DFT results

ordered In0.25Al0.75N (space group I-42m) by hybrid DFT (HSE06) => computed Eg 3.76 eV
Rh3Co (space group Pm-3m) by HISS => computed Eg 0.00 eV
Ba2NpNbO6 (space group C2/m) by r2SCAN+U => computed Eg 0.64 eV
FrIO3 (space group R3m) by DFT (r2SCAN) => computed Eg 3.61 eV
DyCuW2O8 (space group P-1) by hybrid DFT (HSE06) (remark: 4f levels left out) => computed Eg 2.37 eV
elpasolite Cs2AgSbCl6, structure from r2SCAN with the rVV10 vdW correction by CAM-B3LYP => computed Eg 4.78 eV
hexagonal Sb2Te by vdW-DF-cx => computed Eg 0.00 eV
LaYNi2Au (space group Amm2), m/n superlattice, m = 1, n = 1 by DFT (r2SCAN) => computed Eg 0.00 eV
Cu2CdSiS4 (space group Pmn21) by HSE06+D3 => computed Eg 2.49 eV; vs observed: band gap = 2.52 eV (powder, UV/Vis/NIR diffuse reflectance)
TaMo2 (space group Cmcm), on the lattice of WMo2 by hybrid DFT (HSE06) => computed Eg 0.00 eV
ZnGaMoO4 (space group R3m) by r2SCAN+U => computed Eg 1.71 eV
Li2DyIO6 (space group R-3) by hybrid DFT (HSE06) (remark: 4f levels left out) => computed Eg 4.90 eV
YBiO2Se (space group Cmcm), biaxially strained by +2.4% in the (100) plane by mBJ => computed Eg 2.12 eV
Mn3RuIr12 (space group P4/mmm) by DFT (r2SCAN) => computed Eg 0.00 eV
CaTi2TeO8 (space group C2/m) by DFT (r2SCAN) => computed Eg 2.58 eV
KNa2PrCl6 (space group R3) by hybrid DFT (HSE06) (remark: 4f levels left out) => computed Eg 6.50 eV